Simulation summary

formula	symmetry	case	functional	remark	result	experiment
monoclinic KSbO2	C2/c	metal: K	r²SCAN	-	reduction potential vs. K 1.29 V; first-step K uptake capacity 83 mAh/g; V_ox vs. K 1.84 V; K capacity of the first oxidation step 69 mAh/g	-
orthorhombic CrCsF5	Pnma	-	r²SCAN+rVV10	-	formation enthalpy -3.00 eV per atom	-
YMoB2	Pnma	-	r²SCAN	-	computed energy band gap 0.00 eV	-
tetragonal SnCuAg2	I-4m2	-	PBEsol	doubtful	average Fermi velocity 9.373 10⁵ m/s	-
Li4BeTeBr4	P3m1	-	r²SCAN	-	density 3.75 g cm⁻³; ΔE vs. competing phases 42 meV/atom; energy of cohesion 3.22 eV per atom	-
orthorhombic NaOH	Cmcm	-	r²SCAN	-	high-frequency dielectric constant 2.32; min. optical phonon freq. (Γ point) 123 cm-1; frequency of the highest optical mode at the Γ point (LO–TO splitting included) 3698 cm-1	-
ScBr3	P-31m	-	r²SCAN+D4	-	atomic volume 30.8 Å3/atom	-
trigonal BiPb3Te5	P3m1	-	r²SCAN	-	computed energy band gap 0.00 eV	-
orthorhombic NbFe2LiO6	Fdd2	-	the learned potential PET-OMATPES, at its own relaxed structure and not DFT's	-	MLIP-relaxed volume 10.12 Å3/atom; formation energy from a machine learning potential at its own optimized geometries -2.077 eV per atom; energy relative to competing phases from a machine-learning potential at its own optimized geometries 19 meV/atom	-
monoclinic ordered Ga0.5Al1.5O3	Cm	-	LDA	-	computed energy band gap 3.44 eV	Ga0.5Al1.5O3 (alloy, R-3c): band gap 7.88 eV (film, XPS energy-loss onset)
monoclinic ZrCuLiS3	Cm	-	HSE06	-	computed energy band gap 1.79 eV	-
Li3As	P63/mmc	+1% uniaxial strain along [0001]	PBEsol	-	E(ε) − E(0) 0.447 meV/atom; uniaxial tensile stress (negative in compression) 0.896 GPa	-
monoclinic LiBr3·2H2O	P2/m	-	r²SCAN+rVV10	-	formation enthalpy -0.98 eV per atom	-
tetragonal Cr3Rb4Cl10	I4/mmm	-	r²SCAN+U+rVV10	-	formation enthalpy -1.81 eV per atom	-
β-NaN3	-	-	PBEsol+D3(BJ)	-	conduction-band effective mass 1.50 mₑ	-
hexagonal GaMgY	P-62m	-	r²SCAN	-	−ε_1/ε_2 at 800 nm 0.00; spectral reflectance at 800 nm 59 %; T_vis (daylight, 10 nm thick film) 18 %; absolute reflectance anisotropy between polarizations at 800 nm 10 points	-
hexagonal Tc3ReY2	P6_3/mmc	-	r²SCAN	-	atomic volume 18.4 Å3/atom	-
tetragonal CrCsBr2Cl	P4/mbm	-	r²SCAN+U+rVV10	-	atomic volume 29.1 Å3/atom	-
luzonite-type Ga0.75In0.25N	-	-	HSE06@PBE	-	computed energy band gap 2.13 eV	Ga0.75In0.25N (alloy, wurtzite, P63mc): band gap 2.71 eV (film, spectroscopic ellipsometry)
trigonal MoWGe	P3m1	-	r²SCAN	doubtful	near-Fermi-level density of states (DOS, window half-width ≈ 0.2 eV) 0.703 states/eV per atom	-
triclinic WLaO4Br	P-1	-	r²SCAN	-	density 5.51 g cm⁻³; ΔE vs. competing phases -12 meV/atom; energy of cohesion 6.28 eV per atom	-
tetragonal Bi4PbHg3Li2	P4/mmm	-	r²SCAN+rVV10	-	atomic volume 26.1 Å3/atom	-
Mn4Ru2TlTe2	P4/nmm	-	r²SCAN	-	atomic volume 21.0 Å3/atom	-
rock-salt AgBr	Fm-3m	-	r²SCAN+rVV10	-	density 6.61 g cm⁻³; ΔE vs. competing phases -53 meV/atom; energy of cohesion 2.76 eV per atom	density 6.47 g/cm³ (face centered cubic), cohesive energy 496.8 kJ/mol (298 K)
monoclinic Mo3NbS7Se	Pm	(001) biaxial strain, ε = -1.5%	r²SCAN+D3(BJ)	-	a-axis lattice constant 5.515 angstrom; cell length b 3.183 angstrom; c-axis length 12.31 angstrom; density 5.256 g cm⁻³; average nearest-neighbour interatomic distance 2.409 angstrom; shortest center-to-vertex distance in the Mo coordination polyhedron 2.391 angstrom	-
tetragonal GaSc2N3	I4/mmm	-	PBEsol	-	formation enthalpy -1.41 eV per atom	-
orthorhombic Al2CoCe	Cmcm	-	r²SCAN	-	atomic volume 18.7 Å3/atom	-
cubic Ti2ZrH4	Fd-3m	-	r²SCAN	-	highest zone-centre vibrational wavenumber excluding the longitudinal-optical (LO) shift 1457 cm-1; minimum optical vibrational frequency 159 cm-1; frequency of H vibrating in phase with its periodic images 1241 cm-1	-
cubic SrF2	-	-	SCAN	-	m_h* (harmonic average over directions) 2.254 mₑ	-
rock-salt PdH	-	-	r²SCAN+rVV10	-	density 10.46 g cm⁻³; ΔE vs. competing phases 38 meV/atom; energy of cohesion 3.47 eV per atom; Fermi-level density of states 0.22 per eV per atom	cohesive energy 3.29 eV per atom
triclinic TlAs4O6F	P1	-	rev-vdW-DF2	-	formation enthalpy -1.30 eV per atom	-
monoclinic NiCdCl4	C2/m	nanosheet, 2 monolayers	LDA	-	cleavage energy 0.24 J/m2	-